DFT results

Ca3Zn2In (space group P4/mmm) by r2SCAN => mean Bader effective charge Q_B of Ca 1.30 e, mean Bader effective charge Q_B of Zn -1.30 e, mean Bader effective charge Q_B of In -1.30 e
Bi3AsTe6 (space group R3m) by r²SCAN+rVV10 shifted to the HSE06 gap => static refractive index n(0) 5.46, electronic contribution to the dielectric constant 29.9, 589 nm refractive index 6.85, double refraction at long wavelengths 0.304, optical anisotropy Δn (589 nm) 1.398, photon energy at which the direct absorption coefficient reaches 1 μm⁻¹ 0.81 eV
MoSn3As6 (space group C2/m) by r²SCAN+rVV10 => magnetic moment 0.00 μB/atom
MgLaCu (space group P4/nmm) by MS0 => volume 23.3 Å^3/atom
BaPbBe2F8 (space group C2/m) by r2SCAN => calculated VBM–CBM gap 6.10 eV
Al2CrO5 (space group C2/c) by r²SCAN+U => 1D u_rms(Al) at 298 K 0.057 angstrom, 1D u_rms(Cr) at 298 K 0.052 angstrom, 1D u_rms(O) at 298 K 0.062 angstrom
AgPt7Ge2 (space group Cm) by PBEsol => volume 16.0 Å^3/atom
a-ZrO2 with a crystalline Mo3VN4 overlayer, with 4.5 interfacial O atoms per nm² by r2SCAN (remark: a learned potential made the glass) => Φ_m of the separated electrode 5.849 eV
Zr3AlC2 MAX phase by r2SCAN => a-axis CTE at 300 K 7.4 10⁻⁶/K, linear thermal expansion coefficient α_b at 300 K 7.4 10⁻⁶/K, α_c(300 K) 5.8 10⁻⁶/K [measured: linear thermal expansion coefficient = 7.6 10⁻⁶/K (polycrystal, in the basal plane, 298 to 673 K, variable-temperature XRD), linear thermal expansion coefficient = 9.5 10⁻⁶/K (polycrystal, along c, 298 to 673 K, variable-temperature XRD)]
tetragonal pentatantalum trisilicide by r2SCAN => absorption cross section per particle volume (C_abs/V) for a small sphere immersed in water, 400 to 700 nm 12 μm²/μm³, absorption cross section per particle volume (C_abs/V) for a small sphere immersed in water, 700 to 1350 nm 4.6 μm²/μm³
SrNi2S3 (space group P4_12_12) by r2SCAN => hull distance 83 meV per atom, cohesive energy per atom 4.39 eV atom⁻¹, crystal density 4.15 g cm⁻³
Mg4NiO4(OH)2 (space group P-3) by r²SCAN+U+rVV10 => exfoliation energy (E_exf) 40.2 meV/Å^2
titanium diantimonide (space group I4/mcm), n-type conduction by HSE06 + spin-orbit coupling => Seebeck coefficient α for a doping density of 1e+18/cm³ at 600 K -31 μV K⁻¹, Seebeck coefficient α for a doping density of 1e+19/cm³ at 600 K -31 μV K⁻¹, Seebeck coefficient α for a doping density of 1e+20/cm³ at 600 K -33 μV K⁻¹, Seebeck coefficient α for a doping density of 1e+21/cm³ at 600 K -42 μV K⁻¹
V2AuGa (space group P4/nmm) by r2SCAN => volume 15.3 Å^3/atom
Cs2WBr2Cl4 (space group I4/mmm) by r²SCAN+U+rVV10 => in-plane (ab) electron effective mass 2.0 mₑ
glassy tin aluminum indium oxide (Sn0.71Al0.15In0.14O1.855) by r²SCAN with HSE06's shift (remark: a learned potential made the glass) => calculated E_g (Tauc) 2.428 eV, n (λ = 633 nm) 2.031
BaAuSbTe3 (space group P21/m), (11-1) surface, ending in Te over Ba, from the bulk band edges by HSE06 => surface ionisation energy 4.18 eV
Ni3Ag6Sn2Bi (space group P3m1) by r2SCAN => volume 17.6 Å^3/atom
Bi2O2(SO3) (space group P1), (20-1) surface by r²SCAN+rVV10 => E_surf 0.59 J/m^2
Sr2ZnZrS5 (space group Cmc2_1) by HSE06 + spin-orbit coupling => intrinsic Seebeck coefficient at 900 K -451 μV K⁻¹
Ti2AsSe6 (space group C2/m) by r²SCAN+rVV10 => Ti 3d PDOS per atom integrated over occupied states 2.7, centre of gravity of the occupied Ti 3d states with respect to the Fermi energy -2.53 eV, As 4s PDOS per atom integrated over occupied states 1.8, centre of gravity of the occupied As 4s states with respect to the Fermi energy -10.79 eV, As 4p PDOS per atom integrated over occupied states 2.8, Se 4p PDOS per atom integrated over occupied states 4.4
Na3Li3Mn2(CO3)2(PO4)2 (space group P1) by r²SCAN+U => O 2p PDOS per atom integrated over occupied states 5.0, barycentre of the filled part of the O 2p band referenced to the valence band edge E_v -4.09 eV
spinel CdCr2S4 (space group Fd-3m) by vdW-DF3-opt2 => ΔH_f -0.75 eV atom⁻¹
Tl2PbCuF6 (space group P-1) by r²SCAN+U => hull distance 45 meV per atom, crystal density 7.68 g cm⁻³, formation energy per atom including spin-orbit coupling -2.005 eV atom⁻¹